* Cu2GaAlO4 (copper gallium aluminum oxide) [P-3m1, no. 164], Sn_Ga, 1 in 4: r2SCAN meta-GGA lattice constant a 2.948 Å, lattice constant c 11.55 Å, mean distance from the doped site to its 6 nearest neighbours 2.068 Å, change in volume per atom 4.074 %
* Ba2TbNbO6 (barium terbium niobium oxide) [I4/m, no. 87]: B3LYP lattice constant a 6.023 Å, lattice constant c 8.577 Å [observed: a = 5.984, c = 8.482 Å (diffraction)]
* intermetallic Ru3Pd3Al5Sn [Cmm2, no. 35]: r2SCAN meta-GGA lattice constant a 4.359 Å, lattice constant b 13.09 Å, lattice constant c 6.000 Å, density 8.501 g/cm³, mean distance to the nearest neighbour 2.587 Å, shortest distance from Al to its first shell of neighbours 2.546 Å
* In3GaO6 (indium gallium oxide) [R3, no. 146]: r2SCAN meta-GGA lattice constant a 5.379 Å, lattice constant c 14.23 Å, density 7.125 g/cm³, mean distance to the nearest neighbour 2.045 Å
* ZnInNO [Pmc21]: r2SCAN meta-GGA lattice constant a 3.453 Å, lattice constant b 5.809 Å, lattice constant c 5.452 Å, density 6.384 g/cm³, mean distance to the nearest neighbour 2.032 Å
* rock-salt InP: r2SCAN meta-GGA lattice constant a 5.495 Å, density 5.835 g/cm³, mean distance to the nearest neighbour 2.748 Å, shortest distance from P to its first shell of neighbours 2.748 Å, longest distance from P to its first shell of neighbours 2.748 Å [observed: InP (cubic -43m, F-43m): density 4787 kg/m³]
* chalcopyrite LiGaTe2 [I-42d, no. 122]: SCAN lattice constant a 6.351 Å, lattice constant c 11.843 Å [observed: a = 6.338, c = 11.701 Å (chalcopyrite, 300 K, powder XRD)]
* Ag2O3 [Fdd2], -3% biaxial strain in the (100) plane: HSE06 hybrid DFT lattice constant a 10.64 Å, lattice constant b 12.36 Å, lattice constant c 3.704 Å, density 7.196 g/cm³, mean distance to the nearest neighbour 1.952 Å, shortest distance from Ag to its first shell of neighbours 1.936 Å [observed: Ag2O3 (Fdd2): a = 10.49, b = 12.869, c = 3.664 Å (diffraction, on the paper's own axes); unstrained Ag2O3 (Fdd2): density 7.084 g/cm³]
* ZrNbCGe [P-3m1, no. 164]: r2SCAN meta-GGA lattice constant a 3.298 Å, lattice constant c 13.10 Å, density 7.233 g/cm³, mean distance to the nearest neighbour 2.384 Å, shortest distance between two atoms 2.219 Å
* AgI3 (silver iodide) [R-3m, no. 166], at 4.5 GPa: r2SCAN meta-GGA lattice constant a 4.155 Å, lattice constant c 27.15 Å, density 5.996 g/cm³, mean distance to the nearest neighbour 2.888 Å, shortest distance from I to its first shell of neighbours 2.881 Å, longest distance from I to its first shell of neighbours 2.909 Å
* MgCd5ZnTe7 (magnesium cadmium zinc telluride) [R3m, no. 160], Se_Te (site 5 of 7), 1 in 21: r2SCAN meta-GGA lattice constant a 4.566 Å, lattice constant c 78.45 Å, mean distance from the doped site to its 4 nearest neighbours 2.665 Å, change in volume per atom -0.996 %
* Zr4Mo4CN7 [Pm, no. 6]: r2SCAN meta-GGA lattice constant a 5.235 Å, lattice constant b 3.028 Å, lattice constant c 11.43 Å